DFT results

Zr$_2$O (P$\bar{3}$m1), neutral native O interstitial, O-rich limit, 27-atom supercell by DFT (LDA) (remark: doubtful: it includes the strain energy of another functional's geometry) -> E$_{form}$ -6.61 eV
PbAg$_2$STe$_2$ (Cmc2$_1$) by DFT-PBEsol -> minimum optical phonon frequency ω$_{min}$ at the Γ point (imaginary modes negative) 20.41 cm-1
Co$_4$Ge (I4/m) by DFT-r2SCAN -> ρ$_{calc}$ 9.05 g/cc, cohesion energy 4.56 eV atom⁻¹, D(E$_F$) 0.55 per eV per atom
V$_2$ErRb$_3$O$_8$ (P$\bar{3}$m1) by DFT-PBEsol (remark: not the ground state) -> atomic volume 17.1 Å³ per atom
Ga$_2$Pt$_2$MgSr (P$\bar{3}$m1) by DFT-r2SCAN -> plasma frequency ω$_p$ 5.92 eV, v$_F$,rms 8.68 ×10⁵ m/s, resistivity–mean free path product (ρλ) 13.0 ×10⁻¹⁶ Ω m², lowest Drude plasma frequency 2.86 eV, ω$_p$,max 6.96 eV, figure of merit ρλ along the optimal transport axis 9.63 ×10⁻¹⁶ Ω m²
PtLa$_2$SrO$_6$ (P2$_1$/c) by DFT-r2SCAN -> stiffness matrix element C$_{44}$ 45.8 GPa, stiffness matrix element C$_{55}$ 32.5 GPa, stiffness matrix element C$_{66}$ 75.2 GPa, stiffness matrix element C$_{15}$ -1.4 GPa, stiffness matrix element C$_{25}$ 19.2 GPa, stiffness matrix element C$_{35}$ -7.4 GPa
KIO$_4$ (I4$_1$/a) by DFT-HSE06 -> high-frequency dielectric constant 2.55, index of refraction (n) 1.60, birefringence Δn 0.025, sub-bandgap reflectance 0.053, α$_{el}$ 8.40 Å³ per formula unit; vs experiment: refractive index 1.6205 (tetragonal, at 589 nm)
Rh2Co3Ni (P3m1), (11-20) surface, 5.1 Å film by vdW-DF-cx -> N(E) within ~0.2 eV of E$_F$ 1.573 states/eV per atom, spin polarization around the Fermi energy -38.95 %, largest local magnetic moment (spin contribution) 1.900 μ_B
SnNiTh (P6$_3$mc) by DFT-r2SCAN -> net spin moment 0.00 μ_B/atom
PuU$_2$Ba$_3$O$_9$ (C2/m) by r²SCAN+U -> number of electrons in occupied 5p states per Ba atom 5.9, VBM-referenced center of mass of the occupied Ba 5p partial DOS -14.65 eV, number of electrons in occupied 6d states per U atom 1.6, VBM-referenced center of mass of the occupied U 6d partial DOS -5.96 eV, number of electrons in occupied 5f states per U atom 2.7, VBM-referenced center of mass of the occupied U 5f partial DOS -2.94 eV
Cd$_4$CuO$_5$ (C2/c) by r²SCAN+U -> calculated electronic band gap 0.31 eV
spinel Ga$_2$CdO$_4$, wavelength: 266, thickness: 1200, diameter: 40, bias: 3, gap: HSE06, bands: semilocal by a photodiode's simulation (drift-diffusion, with HSE06's gap and AMSET on r²SCAN's bands) -> bandwidth (BW) as a photodiode 21.37 GHz, QE (λ = 266 nm) 100 %, bandwidth-efficiency product 21.37 GHz, J$_{sat}$ 2621.3 A/cm²
MgCa$_4$Si$_2$N$_6$ (Fddd), Ca monovacancy, 16g site at (0.12, 0.12, 0.47), under growth conditions most favorable to the defect by r²SCAN with HSE06 band edges (remark: further charges may be stable) -> defect formation energy ΔH$_D$,q (q = -1, E$_F$ = E$_V$) 4.89 eV, defect formation energy ΔH$_D$,q (q = -2, E$_F$ = E$_V$) 5.50 eV
Nb$_{12}$Li$_7$O$_{24}$ (P$\bar{1}$) by DFT-HSE06 -> calculated spin-resolved band gap (one channel) 0.71 eV
In$_2$V$_3$TiHf$_2$C$_2$ (Fmmm) by DFT-HSE06 -> N(E) within ~0.4 eV of E$_F$ 0.441 states/eV per atom, highest Γ-point phonon frequency of the simulation cell 690.3 cm-1
LaSr$_3$As$_3$ (P2$_1$3) by r²SCAN+rVV10 -> atomic volume 29.4 Å³ per atom
Al4Zr3C6 (R-3m) by DFT-r2SCAN -> atomic volume 12.2 Å³ per atom; vs experiment: Al4Zr3C6 (R3m): volume 11.97 Å³/atom (diffraction)
PdAgP (F$\bar{4}$3m) by DFT-PBEsol -> N(E) within ~0.2 eV of E$_F$ 0.531 states/eV per atom, ⟨v$_F$⟩ 7.377 10⁵ m/s, isotropic shear modulus μ (Hill approximation) 36.06 GPa, polycrystalline Young's modulus (Hill) 99.50 GPa, elastic modulus C$_{11}$ 194.5 GPa, elastic modulus C$_{12}$ 109.2 GPa
MnPO$_4$ (C2/c) by r²SCAN+U -> separation of the two highest valence bands in the VBM spin channel 0.00 eV
Ga$_4$Ag$_8$La (I4/mmm) by DFT-r2SCAN -> free-carrier plasma energy without interband screening 5.01 eV, smallest eigenvalue of the unscreened plasma frequency tensor 4.50 eV, lowest bulk plasmon energy 10.11 eV, Q$_{LSP}$ (−ε′/ε″) at 633 nm 0.72, solar-weighted absorptance of an optically thick sample 30 %, visible light transmittance of a 10 nm film 25 %
Pd$_4$Ba$_3$As$_4$ (Pmmm) by DFT-r2SCAN -> average Bader charge of Ba 1.31 e, average Bader charge of Pd -0.40 e, average Bader charge of As -0.59 e
sinoite (Si$_2$ON$_2$), native Si interstitial by r²SCAN with HSE06 band edges -> (1-/0) CTL above the VBM 4.71 eV, (1-/0) CTL below the CBM 1.89 eV, (2-/1-) CTL above the VBM 4.90 eV, (2-/1-) CTL below the CBM 1.71 eV
CsCl-type RuSi (Pm-3m), dilute In solute by DFT-r2SCAN (remark: it replaces Si; with a chemical potential of -1.3 eV for the replaced atom) -> heat of solution ΔH$_{sol}$ from the pure element 0.55 eV
RuLiF$_5$ (C2/c) by r²SCAN shifted to the HSE06 gap -> n$_∞$ 1.69, high-frequency dielectric constant 2.84, refractive index n (λ = 589 nm) 1.74, long-wavelength birefringence 0.117, optical anisotropy Δn (589 nm) 0.186, optical absorption edge at 1 μm⁻¹ (direct transitions only) 2.76 eV